| Crystal | Symmetry | System | lab value | Functional | Result |
|---|---|---|---|---|---|
| hcp rhenium | - | -2.4% biaxial strain in the (0001) plane | - | PBEsol | electronic density of states near the Fermi level (within about 0.2 eV) 0.729 states/eV per atom; average electron speed at the Fermi level 5.946 10⁵ m/s; isotropically averaged Drude plasma energy 8.374 eV; ab-plane unscreened plasma frequency 7.685 eV; Drude ħω_p (c-axis component) 9.605 eV; directionally averaged resistivity–mean free path product 5.405 10⁻¹⁶ Ω m² |
| D022 niobium trialuminide | - | - | - | LDA | electronic density of states near the Fermi level (within about 0.2 eV) 0.134 states/eV per atom |
| rock-salt zirconium mononitride | Fm-3m, no. 225 | - | ZrN (Fm-3m): plasma energy 8.08 eV (film, Drude-Lorentz fit to a published dielectric function) | r2SCAN | electronic density of states near the Fermi level (within about 0.2 eV) 0.323 states/eV per atom; average electron speed at the Fermi level 10.49 10⁵ m/s; isotropically averaged Drude plasma energy 8.923 eV; directionally averaged resistivity–mean free path product 6.657 10⁻¹⁶ Ω m² |
| fluorite-type lutetium dihydride | - | +0.75% biaxial strain in the (001) plane | - | vdW-DF-cx | electronic density of states near the Fermi level (within about 0.2 eV) 0.192 states/eV per atom; average electron speed at the Fermi level 7.211 10⁵ m/s; energy relative to the unstrained structure 0.575 meV per atom; average in-plane normal stress (+ tensile, − compressive) 1.198 GPa |
| GaInP₂ | P4/mmm, no. 123 | - | - | PBE | electronic density of states near the Fermi level (within about 0.2 eV) 0.578 states/eV per atom |
| SnPd₃ | Pm-3m, no. 221 | on the lattice of Ni3Sn | - | WC | electronic density of states near the Fermi level (within about 0.2 eV) 0.274 states/eV per atom; average electron speed at the Fermi level 3.239 10⁵ m/s |
| C15 Ir₂Sr | - | - | - | PBEsol | electronic density of states near the Fermi level (within about 0.2 eV) 1.017 states/eV per atom; GH 58.26 GPa; modulus of elasticity (Hill average) 156.7 GPa; C11 234.2 GPa; C12 135.0 GPa; C44 64.86 GPa |
| MoWSi₄ | Cmme, no. 67 | (110) facet, 3.9 Å film | - | PBEsol | electronic density of states near the Fermi level (within about 0.2 eV) 0.521 states/eV per atom |
| Al₂W₃Ti₃ | R32, no. 155 | - | - | rev-vdW-DF2 | electronic density of states near the Fermi level (within about 0.2 eV) 1.122 states/eV per atom |
| δ-titanium dihydride | Fm-3m, no. 225 | at 1.5 GPa | - | PBEsol | electronic density of states near the Fermi level (within about 0.2 eV) 0.558 states/eV per atom; average electron speed at the Fermi level 1.956 10⁵ m/s; C11 131.5 GPa; C12 170.2 GPa; C44 -15.75 GPa |
| titanium mononitride | - | on the lattice of TiC | unstrained TiN (Fm-3m): shear modulus 173 GPa (Brillouin scattering), Young's modulus 350 GPa; unstrained TiN (cubic, Fm-3m): C11 625 GPa, C12 171 GPa | LDA | electronic density of states near the Fermi level (within about 0.2 eV) 0.430 states/eV per atom; average electron speed at the Fermi level 6.958 10⁵ m/s; GH 179.2 GPa; modulus of elasticity (Hill average) 431.8 GPa; C11 513.5 GPa; C12 108.6 GPa |
| B2 ScCu | Pm-3m | - | - | PBEsol | electronic density of states near the Fermi level (within about 0.2 eV) 0.680 states/eV per atom; average electron speed at the Fermi level 4.825 10⁵ m/s; isotropically averaged Drude plasma energy 5.247 eV; directionally averaged resistivity–mean free path product 9.515 10⁻¹⁶ Ω m² |